First-principles data

- CuCrO2 (copper chromium oxide) (space group R-3m, #166): MS2 elastic modulus C33 489 GPa, elastic modulus C44 35.6 GPa, elastic modulus C66 74.6 GPa; vs experiment: C33 470 GPa (experimental value quoted from Aktas et al.)